Simulation summary

## YCu3I6 (P-31c)
an estimate of Ce³⁺'s light (r2SCAN+U ΔSCF and a learned potential's force constants, scaled to measurement) results
estimated Ce³⁺ 5d→4f emission energy: 2.78 eV

## triclinic WCu₂O₄ (#2), electrons as charge carriers
HSE06 + spin-orbit coupling results
remark: The electrons are so heavy that they may hop rather than move in bands, which the calculation assumes
thermoelectric power at 600 K and a carrier density of 1e+18 cm⁻³: -763 μV/K
thermoelectric power at 600 K and a carrier density of 1e+19 cm⁻³: -565 μV/K
thermoelectric power at 600 K and a carrier density of 1e+20 cm⁻³: -366 μV/K
thermoelectric power at 600 K and a carrier density of 1e+21 cm⁻³: -170 μV/K

## rhombohedral AlCoF₆ (#148)
DFT-r2SCAN results
remark: doubtful: the run may have ended in a false, metastable or unconverged electronic or spin state
lowest optical phonon frequency at Γ (imaginary shown as negative): -633.8 cm^-1

## orthorhombic ZrInLiS₄ (#74)
DFT-r2SCAN results
unsigned quadrupole coupling constant (QCC) of In: 163 MHz
highest In NQR frequency: 27.0 MHz
EFG tensor eigenvalue Vzz for Zr: 1.07 ×10²¹ V/m²
(Vxx − Vyy)/Vzz at the Zr site: 0.08
unsigned quadrupole coupling constant (QCC) of Zr: 4.57 MHz
highest Zr NQR frequency: 1.37 MHz

## tetragonal MnZrGe (#129)
DFT-r2SCAN results
Ge 4p orbital occupancy per atom: 3.3
occupied Ge 4p band centre relative to EF: -3.25 eV

## cubic SrCsF₃(100) surface (#221), SrF₂ termination above CsF and, on the other side, CsF termination above SrF₂
DFT-r2SCAN results
γ_avg: 0.37 J/m2
height of occupied surface states above the valence-band maximum (VBM): 0.73 eV
mean surface stress (fxx + fyy)/2 (tension positive): 0.5 N/m

## rhombohedral Ba₂SSe (#160)
vdW-DF3-opt1 results
theoretical Eg^dir: 2.246 eV

## trigonal AlFe₂ (#164)
DFT-PBEsol results
Drude plasma energy ħω_p in the majority-spin channel: 4.6 eV
majority-spin density of states at the Fermi level: 0.25 per eV per atom
majority-spin electron–phonon coupling constant λ: 0.17
spin-resolved λtr for the majority channel: 0.19
minority-spin plasma energy: 3.1 eV
N(EF) for minority spin: 0.34 per eV per atom

## monoclinic IrPdSr₂O₆ (#12), 300 K
DFT-r2SCAN results
phononic part of the thermal conductivity for heat flow along the crystallographic a axis: 4.8 W/m·K
lattice thermal conductivity κl in the b direction: 6.0 W/m·K
κph ∥ c: 8.0 W/m·K

## tetragonal NiLaSi (#109)
DFT-r2SCAN results
ω_max: 311 cm^-1
centroid of the phonon DOS: 164 cm^-1
Debye temperature from the mean phonon frequency: 314 K
largest frequency gap in the phonon band structure: 42 cm^-1
zero-point vibrational energy: 30.4 meV per atom
mass-specific isochoric heat capacity at 298 K: 0.311 J g⁻¹ K⁻¹
lab value: Debye temperature 229 K (polycrystal, calorimetric, γT + βT³ fit of the normal-state heat capacity)

## orthorhombic BeCd₂Te₃(110) surface (#36)
DFT-r2SCAN results
γ_surf: 0.3 J/m2

## LaP(100) [Fm3̄m] on top of YNiBi(100) [F4̄3m]
r2SCAN+rVV10 with HSE06 band edges results
barrier height for holes going from LaP to YNiBi: -0.26 eV
barrier height for electrons going from YNiBi to LaP: -0.41 eV

## Ho2SiO4Se (Pbcm)
DFT-r2SCAN results
bulk modulus of elasticity: 123 GPa

## triclinic Ni₉ZnO₁₀ (#2), 300 K
r2SCAN+U results
lattice heat conductivity: 21 W/m·K
kL (no isotope scattering): 22 W/m·K
lattice thermal conductivity at a crystallite size of 100 nm: 11 W/m·K
phonon thermal diffusivity Dph: 5.8 mm²/s
ρc_v: 3.66 MJ/(m³ K)
heat-capacity-weighted anharmonic phonon linewidth as a percentage of frequency: 1.7

## orthorhombic CsAlO₄Te(110) surface (#33)
DFT-r2SCAN results
γ_surf: 0.5 J/m2

## orthorhombic ZrGd₂O₅ (#63)
DFT-r2SCAN results
remark: without scattering by spins
κL along a at 300 K (BTE, r2SCAN): 9.78 W/m·K
lattice thermal conductivity along the b axis at 300 K (BTE, r2SCAN): 6.52 W/m·K
lattice thermal conductivity along the c axis at 300 K (BTE, r2SCAN): 10.86 W/m·K
isotropic average of the lattice thermal conductivity tensor at 300 K without isotopic disorder (phonon Boltzmann equation, r2SCAN meta-GGA): 9.10 W/m·K
r2SCAN Boltzmann-transport lattice thermal conductivity κl along the best-conducting direction at 300 K: 10.86 W/m·K

## triclinic TcNiZnO₄ (#1)
r2SCAN+U results
energy separation to the next valence band of the same spin: 0.12 eV

## monoclinic SnHgAg₂Te₂Se₂ (#5), electrons as charge carriers
HSE06 + spin-orbit coupling results
(PF/τ)_max (300 K, abs(S) ≥ 100 μV/K): 0.95 ×10¹⁰ W/(m K² s)
(PF/τ)_max (600 K, abs(S) ≥ 100 μV/K): 2.6 ×10¹⁰ W/(m K² s)

## monoclinic Pt₂Y₂Ge (#15)
DFT-r2SCAN results
absorption cross section per unit volume of a small sphere in water from 400 to 700 nm: 19 μm²/μm³
absorption cross section per unit volume of a small sphere in water from 700 to 1350 nm: 5.6 μm²/μm³

## trigonal ScCdRbCl₆ (#163)
r2SCAN+rVV10 shifted to the HSE06 gap results
direct-transition absorption onset at α = 1 × 10⁴ cm⁻¹: 5.28 eV
theoretical E_onset − Eg: 0.00 eV
direct-transition absorption onset at α = 10 × 10⁴ cm⁻¹: 5.65 eV
coefficient of direct absorption for 589 nm light: 0.00 per μm
ideal solar conversion efficiency of a 0.5 micron thick PV cell without phonon-assisted absorption: 0.0 %

## monoclinic TiHfTe₄ (#10)
HSE06+D3(BJ) results
remark: doubtful: it includes the strain energy of another functional's geometry
energy relative to the P2/c phase: 0.320 meV per atom

## orthorhombic AlY₄Te₃ (#65)
r2SCAN+rVV10 results
absorptive part ε2 of the interband dielectric function averaged from 800 to 2500 nm: 16

## tetragonal PaSrNa₂S₄ (#119)
r2SCAN+rVV10 results
theoretical energy band gap: 0.8 eV

## orthorhombic CuInO₅P (#62)
r2SCAN and HSE06 results
clamped-ion dielectric permittivity ε(∞): 3.30
phonon contribution to the static permittivity: 5.06
refractive index (RI): 1.82
n_max − n_min: 0.070
sub-bandgap reflectance: 0.084
electronic polarisability: 9.83 Å³ per formula unit

## monoclinic ThTl₂Br₆ (#14)
r2SCAN+rVV10 shifted to the HSE06 gap results
refractive index n at 20° from [100] (λ = 589 nm): 2.07
index of refraction at 589 nm for light polarized 54° from the c-axis: 2.08
index of refraction along b at a wavelength of 589 nm: 2.09

## orthorhombic NbTl₂RbO₄(011) surface (#44)
DFT-r2SCAN results
remark: perhaps lowered by a distortion
γ_surf: 0.3 J/m2

## monoclinic Ta₂O₅ (#12)
DFT-r2SCAN results
average volume per atom: 14 A^3/atom
lab value: Ta2O5 (Pmmm): volume 12.73 Å³/atom (diffraction)

## TlAgS (Pnma)
DFT-r2SCAN results
remark: without LO-TO splitting
highest-frequency Γ mode without LO–TO splitting: 265 cm^-1

## K3ClF6 (P21/c)
r2SCAN shifted to the HSE06 gap results
index of refraction at 589 nm for light polarized 36° from the c-axis: 1.37
index of refraction along b at a wavelength of 589 nm: 1.60
refractive index n at 50° from [100] (λ = 589 nm): 1.61

## CsLiHfS3 (Cmcm)
r2SCAN + spin-orbit coupling results
valence-band spin splitting Δv: 0.00 meV
VB spin-splitting coefficient α: 0.00 eV Å
conduction-band spin splitting Δc: 0.00 meV
spin-splitting coefficient αCB: 0.00 eV Å

## BiIn2CrO6 (R3)
r2SCAN+U results
EFG tensor eigenvalue Vzz for Bi: 12.5 ×10²¹ V/m²
(Vxx − Vyy)/Vzz at the Bi site: 0.00
unsigned quadrupole coupling constant (QCC) of Bi: 127 MHz
highest Bi NQR frequency: 21.2 MHz
EFG tensor eigenvalue Vzz for Cr: 0.099 ×10²¹ V/m²
(Vxx − Vyy)/Vzz at the Cr site: 0.00

## cubic NpB₁₂ (#225)
DFT-r2SCAN results
EFG tensor eigenvalue Vzz for B: 0.93 ×10²¹ V/m²
(Vxx − Vyy)/Vzz at the B site: 0.95
unsigned quadrupole coupling constant (QCC) of B: 0.909 MHz
highest B NQR frequency: 0.519 MHz